thallium copper tin bromide (Tl₂Cu₂SnBr₆) in C2/m, monoclinic by hybrid DFT (HSE06) -> calculated band gap 2.46 eV
AsCdISr in R3̄m, rhombohedral by CAM-B3LYP (remark: doubtful: the k-mesh, or the interpolation on it, may be too coarse) -> calculated band gap 4.42 eV
BiSiTe₃ in R3̄, rhombohedral by GW (G₀W₀@r2SCAN) -> calculated band gap 1.43 eV; vs lab value: band gap = 0.25 eV (infrared absorption edge)
thallium lead plutonium chloride (Tl₂PbPuCl₈) in P2/m, monoclinic by hybrid DFT (HSE06) -> calculated band gap 1.50 eV